First-principles data

Task: estimate the r2SCAN meta-GGA result for rhombohedral K₇SrBi₂B₁₅O₃₀ (space group R32, No. 155).
Answer: hull distance 11 meV/atom, cohesive energy (E_coh) 5.94 eV/atom, ρ 2.99 g cm⁻³ and formation energy per atom including spin-orbit coupling -2.460 eV/atom

Task: estimate the r2SCAN meta-GGA result for hexagonal Sr₂Ni₂AsP (space group P-6m2, No. 187).
Answer: magnetization M 0.03 Bohr magnetons per atom

Q: What does r2SCAN meta-GGA give for trigonal Y₃NiRh₂ (space group P-3m1, No. 164)?
A: The modulus of rigidity (G) is 38.6 GPa, the Young modulus is 103 GPa, the Poisson's ratio σ is 0.34, the ρ is 7.45 g cm⁻³ and the K is 105 GPa.

Q: What does SOGGA11 give for Ti2NbMo5 (space group P42/mmc)?
A: The DOS within ~0.4 eV of EF is 0.970 states/eV per atom.

Task: estimate the r2SCAN meta-GGA result for a (001) slab of orthorhombic BaGe₅ (space group Imma, No. 74) (Ba termination above 2 Ge).
Answer: γ_surf 0.44 J/m2

Task: estimate the r2SCAN+SOC result for CB electrons in orthorhombic TiGeO₄ (space group Cmmm, No. 65).
Answer: S (600 K, doping 1e+18 cm⁻³) -544 μV K⁻¹, S (600 K, doping 1e+19 cm⁻³) -348 μV K⁻¹, S (600 K, doping 1e+20 cm⁻³) -169 μV K⁻¹ and S (600 K, doping 1e+21 cm⁻³) -71 μV K⁻¹

Q: What does DFT (PBEsol) give for Zr3Pb (space group P63/mmc)?
A: The formation energy from the elements is -0.22 eV/atom.

Q: What does optB86b-vdW give for monoclinic TaNb₅C₃Te₆ (space group Cm, No. 8) (using the TaNb₅C₃Se₆ cell parameters)?
A: The DOS within ~0.4 eV of EF is 0.323 states/eV per atom.

Q: What does r2SCAN+rVV10 with HSE06 band edges give for Cmcm YGe(001) on P21/m ZrS3(001) (remark: this method failed a lab check: a barrier's change between two metals on one substrate)?
A: The n-SBH is 0.08 eV and the p-SBH is 1.88 eV.

Task: estimate the r2SCAN meta-GGA result for tetragonal CuHgZnGaTe₄ (space group I-4, No. 82).
Answer: formation energy from the elements -0.35 eV/atom

Q: What does r2SCAN+rVV10 give for C15H12BrFN2O4 (space group P1)?
A: The electron effective mass for density of states calculations is 8.9 mₑ, the 300 K effective density of conduction-band states NC is 6.6e+20 cm⁻³, the spacing of the two lowest CBs is 0.16 eV, the effective mass of a hole (m*h) is 19 mₑ, the mh* (DOS) is 14 mₑ and the valence band effective density of states Nv at 300 K is 1.4e+21 cm⁻³.

Task: estimate the r2SCAN meta-GGA result for γ-Sn₃N₄ (at T = 600 K).
Answer: median free path ℓ of the phonons that carry heat 120 nm, median speed of heat-carrying phonons 3.5 km s⁻¹ and median relaxation time of heat-carrying phonons 33 ps

Q: What does HSE06 hybrid DFT give for the (V_C–Hᵢ) defect complex in diamond (C)?
A: The (0/+) donor level above the valence band is 0.55 eV, the (0/+) donor level below the conduction band is 4.75 eV, the (-/0) acceptor level above the valence band is 2.36 eV, the (-/0) acceptor level below the conduction band is 2.95 eV, the (2-/-) double acceptor level above the valence band is 4.44 eV and the (2-/-) double acceptor level below the conduction band is 0.87 eV.

Q: What does r2SCAN, against HSE06's band edges give for Hᵢ in monoclinic Ga₄SiO₈ (space group C2/m, No. 12)?
A: The ΔE_form(H_i, q = +1, EF = E_VBM) for a H₂ gas reservoir is -1.72 eV.

Q: What does r2SCAN+rVV10 give for a (101) slab of orthorhombic Zn₂TiON₂ (space group Cmc2₁, No. 36)?
A: The γ_surf is 1.78 J/m2.

Q: What does r2SCAN meta-GGA give for calcium ferrite-type CaAl2O4 (space group Pnma) (at 300 K)?
A: The frequency below which phonons contribute 50% of κL in 100 nm grains is 191 1/cm and the frequency below which phonons contribute 90% of κL in 100 nm grains is 365 1/cm.

Task: estimate the AFQMC result for orthorhombic BaH₂ (space group Pnma, No. 62) (geometry optimized with r2SCAN).
Answer: atomisation energy per atom 2.78 eV/atom

Q: What does HSE06 hybrid DFT give for chalcopyrite MgGeSb₂ (under 1.5 GPa pressure)?
A: The lowest Γ-point phonon frequency excluding acoustic modes (imaginary reported as negative) is 44.84 1/cm.

Task: estimate the r2SCAN+rVV10 result for monoclinic InGaTe₃ (space group Cc, No. 9).
Answer: splitting of the top two valence bands 0.14 eV

Task: estimate the r2SCAN+rVV10 result for orthorhombic C₃H₃IO₂ (space group Cmce, No. 64).
Answer: average volume per atom 13.1 Å^3/atom
As measured, it has a volume of 13.97 Å³/atom (213 K, diffraction).

Task: estimate the r2SCAN meta-GGA result for MnScAlS4 (space group Imma) (at 300 K).
Answer: phonon frequency at which cumulative κ_lat reaches 50% of the total 49 1/cm and phonon frequency at which cumulative κ_lat reaches 90% of the total 152 1/cm

Task: estimate the DFT-LDA result for tetragonal RuGa₂ (space group P4/mmm, No. 123).
Answer: DOS within ~0.4 eV of EF 0.392 states/eV per atom

Q: What does vdW-DF-C09 give for vanadium replacing silicon in tetragonal ZrNi₂Si₂ (space group I4/mmm, No. 139) (1 in every 10 substituted) (remark: doubtful: it includes the strain energy of another functional's geometry)?
A: The substitutional energy is 2.83 eV.

Q: What does r2SCAN meta-GGA give for tetragonal CaScTiPt₂ (space group I-4m2, No. 119)?
A: The optical reflectivity R at 450 nm is 36 %, the optical reflectivity R at 550 nm is 44 %, the optical reflectivity R at 633 nm is 48 % and the optical reflectivity R at 650 nm is 47 %.

Q: What does PBEsol+U+SOC give for LiMnO2 (space group Fddd)?
A: The maximum atom-resolved spin moment is 3.769 Bohr magnetons and the maximum absolute site-resolved orbital moment m_orb is 0.003 Bohr magnetons.
Experiment gives LiMnO2 (Pmmn) an ordered moment of 3.69 μB (for Mn, at 11 K, by neutron diffraction, on a powder).

Q: What does r2SCAN+rVV10 give for triclinic C₇H₉NO₂S (space group P1, No. 1)?
A: The average partial charge on carbon by Bader partitioning is -0.05 e, the average partial charge on hydrogen by Bader partitioning is 0.16 e, the average partial charge on oxygen by Bader partitioning is -1.40 e, the average partial charge on nitrogen by Bader partitioning is -1.46 e and the average partial charge on sulfur by Bader partitioning is 3.22 e.

Task: estimate the r2SCAN meta-GGA result for cubic Am₂Ta₂O₇ (space group Fd-3m, No. 227).
Answer: electron occupation of the 6d subshell per americium atom 1.0, normalized first moment of the occupied Am 6d projected density of states about EF -6.28 eV, electron occupation of the 5f subshell per americium atom 6.7, normalized first moment of the occupied Am 5f projected density of states about EF -0.78 eV, electron occupation of the 5d subshell per tantalum atom 2.4 and normalized first moment of the occupied Ta 5d projected density of states about EF -7.52 eV

Q: What does r2SCAN meta-GGA give for Y2Pd6B (space group R-3m)?
A: The average volume per atom is 16.2 Å^3/atom.

Task: estimate the r2SCAN meta-GGA result for tetragonal CaNiRhGe₂ (space group I-4m2, No. 119).
Answer: electron occupation of the 3d subshell per nickel atom 8.9, normalized first moment of the occupied Ni 3d projected density of states about EF -2.21 eV, electron occupation of the 4d subshell per rhodium atom 8.5, normalized first moment of the occupied Rh 4d projected density of states about EF -3.12 eV, electron occupation of the 4s subshell per germanium atom 1.5 and normalized first moment of the occupied Ge 4s projected density of states about EF -9.30 eV

Q: What does HSE06 hybrid DFT give for Sn3Si6C (space group Imm2)?
A: The average volume per atom is 21.6 Å^3/atom.

Task: estimate the MS-PBEl result for rhombohedral In₃AlS₆ (space group R3, No. 146).
Answer: reciprocal of the direction-averaged inverse hole effective mass 0.718 mₑ

Task: estimate the RS-DDH result for monoclinic Tl₃In₂Cl₂Br₃ (space group Cm, No. 8) ((001) in-plane biaxial strain of -2.4%).
Answer: theoretical bandgap energy 2.89 eV